Simulation summary

When Nd4V5Si4O22 in P-1, #2 is calculated with r²SCAN+U, the incompressibility is 167 GPa.
We ran DFT (LDA) on Bi2STeBr2 in P3m1 and found that its m_h* (harmonic average over directions) is 0.741 m0, its Voigt–Reuss–Hill shear modulus is 14.40 GPa, its E_Hill is 36.96 GPa, its elastic stiffness constant C11 is 58.98 GPa and its elastic stiffness constant C12 is 23.95 GPa.
We ran r²SCAN+rVV10 on Ta4Pd3Te16 in C2/m, #12 (remark: metallic, and in good metals electrons carry most of the heat) and found that its ratio of bulk to shear moduli (K/G) is 1.91, its v_l is 2.76 km s⁻¹, its sound velocity v_T (shear mode) is 1.53 km s⁻¹, its average sound velocity is 1.71 km s⁻¹, its characteristic Debye temperature Θ is 169 K and its minimum lattice contribution to the thermal conductivity is 0.36 W/mK. As measured, Ta4Pd3Te16 (C2/m) has a Debye temperature of 148.8 K (calorimetric, T³ term of the low-temperature heat capacity).
We ran DFT (r2SCAN) on Zr4CuAl in P4/mcc and found that its on-site magnetic moment m_Zr is 0.06 Bohr magnetons.
We ran r²SCAN+rVV10 on Sr6GaN in C2/m and found that its net magnetization is 0.21 Bohr magnetons per atom.
We ran r²SCAN+rVV10 on HgSnI2 in R3m and found that its m_e* in the ab plane is 0.26 m0 and its electron effective mass m_e* along the c direction is 0.55 m0.
We ran DFT (r2SCAN) on Ti5V8 in R-3m and found that its magnetisation μ_0M is 0.22 T and its spin polarization at the Fermi level is -27 %.
We ran PET-OMat-S (machine-learned potential) on B1 cadmium selenide (+2% biaxial strain in the (001) plane) and found that its frequency of the lowest Γ-point optical mode (negative values denote imaginary frequencies) is 39.37 cm^-1.
We ran DFT (r2SCAN) on RuPd3As2 in Ibam, #72 and found that its magnitude of C_Q(As) is 104 MHz and its maximum arsenic nuclear quadrupole resonance (NQR) frequency is 56.3 MHz.
We ran DFT (r2SCAN) on SrLi2GeS2Se2 in C2, #5 (+2% biaxial strain in the (001) plane) and found that its frequency of the lowest Γ-point optical mode (negative values denote imaginary frequencies) is 85.28 cm^-1, its mean clamped-ion dielectric constant is 4.849 and its n_avg (long-wavelength limit, mean over directions) is 2.202.
When Ti3Te in P21/m, #11 is calculated with DFT (r2SCAN), the electric field gradient (EFG) V_zz at tellurium nuclei is -10.7 ×10²¹ V/m² and the EFG asymmetry parameter η at the Te site is 0.59.
We ran DFT (r2SCAN) on Ti4Cr3Mn5 in Amm2 and found that its heat of formation is -0.06 eV per atom.
When sulphur trioxide (SO3) in P21/c, #14 (+1.5% shear strain between [001] and [010]) is calculated with HSE06+D3(BJ), the frequency of the lowest Γ-point optical mode (negative values denote imaginary frequencies) is 41.71 cm^-1.
We ran HSE06+D3(BJ) on Nb2ReS4Se2 in P3m1 (remark: doubtful) and found that its DOS spin polarization near E_F is -12.20 %.
When Gd3O3N in R3m, #160 (temperature: 300) is calculated with DFT (r2SCAN), the r2SCAN BTE 4ph share of heat-carrying phonon scattering at T = 300 K is 11.5 % and the phonon mean free path at which the normalized cumulative κ_L reaches 0.5 (BTE with r2SCAN, T = 300 K) is 18.1 nm.
When Cs6OTe2 in Fm-3m, #225 is calculated with r²SCAN+rVV10, the electric field gradient (EFG) V_zz at cesium nuclei is 3.35 ×10²¹ V/m², the EFG asymmetry parameter η at the Cs site is 0.00, the magnitude of C_Q(Cs) is 0.278 MHz, the maximum cesium nuclear quadrupole resonance (NQR) frequency is 0.060 MHz, the electric field gradient (EFG) V_zz at oxygen nuclei is 0.00 ×10²¹ V/m² and the electric field gradient (EFG) V_zz at tellurium nuclei is 0.00 ×10²¹ V/m².